{"compound": "CaSr4Zn", "space_group": "P4/mmm, #123", "method": "r2SCAN meta-GGA", "distance between the nearest strontium and zinc atoms [Å]": 3.40, "shortest Sr–Sr distance [Å]": 3.70, "shortest Ca–Ca distance [Å]": 4.03}
{"compound": "Ca5Ga2Sb", "space_group": "I4/mcm, #140", "system": "121Sb Mössbauer spectrum", "method": "r2SCAN meta-GGA", "δIS (Sb, rel. to InSb) [mm/s]": 1.21, "antimony nuclear quadrupole coupling e²Qq [mm/s]": 0.44}
{"compound": "AlCdO4Rh", "space_group": "P4122, #91", "method": "r2SCAN meta-GGA", "formation energy relative to the convex hull [meV atom⁻¹]": 0.0, "atomization energy per atom [eV/atom]": 4.97, "calculated density [g/cc]": 6.48}
{"compound": "Na2S (111)/InSb (111)A interface, coincidence cell 2", "method": "r2SCAN+rVV10", "work of separation W_sep [J/m2]": 0.709, "closest atomic contact across the interface [Å]": 2.73, "dipole-induced potential shift at the interface [eV]": -1.82}
{"compound": "4H-SiC (000-1)/PtSn interface", "method": "r2SCAN meta-GGA", "γ_int [J/m2]": 1.33}
{"compound": "La2MgNi3Sn4", "space_group": "P-4m2, #115", "method": "r2SCAN meta-GGA", "average interband ε₂ between 800 and 2500 nm": 23}
{"compound": "α-quartz O2Si", "space_group": "P3221, #154", "system": "defect pair of the F interstitial and the F interstitial (F_i–F_i)", "method": "HSE06 hybrid DFT", "total spin moment for q = -2 [Bohr magnetons]": 0}
{"compound": "CoGe2", "space_group": "I4/mmm, #139", "method": "r2SCAN meta-GGA", "E_f [eV/atom]": 0.37}
{"compound": "In5LiO8", "space_group": "F-43m, #216", "method": "HSE06 hybrid DFT", "computed direct band gap [eV]": 2.47, "computed SOC-corrected band gap [eV]": 2.47}
{"compound": "AgBr6RbTl", "space_group": "C2, #5", "method": "r2SCAN+rVV10", "mean atomic volume [Å3/atom]": 35.1}
{"compound": "Fm-3m YB12(111) on Pm-3m NiAl(111)", "method": "r2SCAN+rVV10", "closest atomic contact across the interface [Å]": 1.90}
{"compound": "TbPd2Sn", "space_group": "Fm-3m", "method": "r2SCAN meta-GGA", "superconducting critical temperature Tc at μ* = 0.10 without 4f magnetic moments [K]": 7.1, "superconducting critical temperature Tc at μ* = 0.16 without 4f magnetic moments [K]": 5.7}
{"compound": "CoSiTa4", "space_group": "P4/mcc, #124", "method": "DFT (PBEsol)", "electronic DOS in a window of about ±0.4 eV centered on the Fermi energy [states/eV per atom]": 0.775, "G_VRH [GPa]": 129.3, "aggregate Young's modulus Y (VRH) [GPa]": 326.2, "elastic stiffness constant C11 [GPa]": 383.3, "elastic stiffness constant C12 [GPa]": 166.9, "elastic stiffness constant C13 [GPa]": 134.1}
{"compound": "AgS2Tl", "space_group": "I-42d, #122", "system": "temperature: 300", "method": "Boltzmann equation in PET-MAD, on a structure that the potential relaxed and DFT didn't", "relative coherence contribution to the lattice thermal conductivity at 300 K (BTE, machine-learned potential) [%]": 8.05, "4ph share of the total scattering rate of heat-carrying phonons at 300 K (phonon BTE with an ML potential) [%]": 39.4, "phonon MFP at 50% of cumulative κL at 300 K from the Boltzmann transport equation with an MLIP [nm]": 31.2, "lattice thermal conductivity κa at 300 K (Boltzmann transport, ML potential) [W/mK]": 1.21, "MLIP-based phonon thermal conductivity in the b direction at 300 K from Boltzmann transport theory [W/mK]": 1.21, "c-axis lattice thermal conductivity at 300 K from the Boltzmann transport equation with a machine-learned potential [W/mK]": 1.44}
{"compound": "wurtzite AlN", "space_group": "P63mc", "system": "Be on Al's site next to Sc on Al's site", "method": "HSE06 hybrid DFT", "pairing energy for Fermi energy at the valence band edge (positive if bound) [eV]": 0.14, "pairing energy for Fermi energy at mid-gap (positive if bound) [eV]": 0.10, "pairing energy for Fermi energy at the conduction band edge (positive if bound) [eV]": 0.10, "pairing energy for neutral defects (positive if bound) [eV]": 0.09}
{"compound": "Bi2OSr4", "space_group": "I4/mmm, #139", "method": "r2SCAN with spin–orbit coupling", "remark": "The undoped crystal's own electrons and holes change the coefficient by 10 μV/K or more up to 10¹⁸ per cm³ at 900 K, and the second set's often at heavier doping and lower temperature too. Those values hang on the gap, and on giving electrons and holes the same relaxation time. r2SCAN usually makes a gap too narrow. HSE06 gives these bands a gap of 0.86 eV", "undoped electrical conductivity over relaxation time at 600 K [×10¹⁸ per Ω m s]": 0.0023, "undoped electrical conductivity over relaxation time at 900 K [×10¹⁸ per Ω m s]": 0.047}
{"compound": "NpTe", "space_group": "Pm-3m, #221", "method": "r2SCAN+rVV10", "Np 6d PDOS per atom integrated over occupied states": 2.3, "Np 5f PDOS per atom integrated over occupied states": 4.2, "neptunium 5f band centre (filled states only, Fermi level at zero) [eV]": -1.28, "Te 5s PDOS per atom integrated over occupied states": 1.6, "tellurium 5s band centre (filled states only, Fermi level at zero) [eV]": -12.06, "Te 5p PDOS per atom integrated over occupied states": 4.2}
{"compound": "delafossite AgInO2", "space_group": "R-3m, #166", "system": "-1% biaxial strain in the (11-20) plane", "method": "HSE06 hybrid DFT", "computed minimum direct energy gap [eV]": 2.622, "energy difference ΔE with respect to the unstrained lattice [meV atom⁻¹]": 2.646, "mean biaxial stress (tension positive) [GPa]": -2.706, "measured": "unstrained AgInO2 (3-layer polytype, R-3m): smallest direct gap = 3.0 eV (powder, diffuse reflectance)"}
{"compound": "Ta2TiW3", "space_group": "P4/mmm, #123", "system": "Hf on the Ta site (Hf_Ta), 1 in 8", "method": "HSE12s", "electronic DOS in a window of about ±0.4 eV centered on the Fermi energy [states/eV per atom]": 0.964}
{"compound": "Ag3GaZn4", "space_group": "P-6m2, #187", "method": "r2SCAN meta-GGA", "transport spin polarisation Pt (negative for minority spin) [%]": 0.00, "lowest plasma frequency ωp along any direction [eV]": 7.27, "largest principal value of the plasma frequency tensor [eV]": 7.92, "ρλ product [10⁻¹⁶ Ω m²]": 11.2, "ρλ figure of merit along the optimum axis [10⁻¹⁶ Ω m²]": 10.4, "worst-axis ρλ product [10⁻¹⁶ Ω m²]": 11.7}
{"compound": "Al2Ga4Mg3", "space_group": "C2/m, #12", "method": "r2SCAN meta-GGA", "E_f [eV/atom]": -0.07}
{"compound": "Bi2BrDyO4", "space_group": "P4/mmm, #123", "method": "r2SCAN shifted to the HSE06 gap", "refractive index perpendicular to the c axis at 589 nm": 2.40, "index of refraction along c at a wavelength of 589 nm": 2.30}
{"compound": "SnTi2V", "space_group": "P4/mmm, #123", "method": "HSE06 hybrid DFT", "bulk modulus [GPa]": 139}
{"compound": "B6Pd12Sr", "space_group": "R-3m, #166", "method": "r2SCAN meta-GGA", "EFG Vzz (Sr) [×10²¹ V/m²]": -2.21, "EFG asymmetry parameter η at the Sr site": 0.00, "Sr NQCC (absolute value) [MHz]": 16.3, "highest nuclear quadrupole resonance frequency of strontium [MHz]": 2.71, "EFG Vzz (B) [×10²¹ V/m²]": 0.69, "EFG asymmetry parameter η at the B site": 0.30}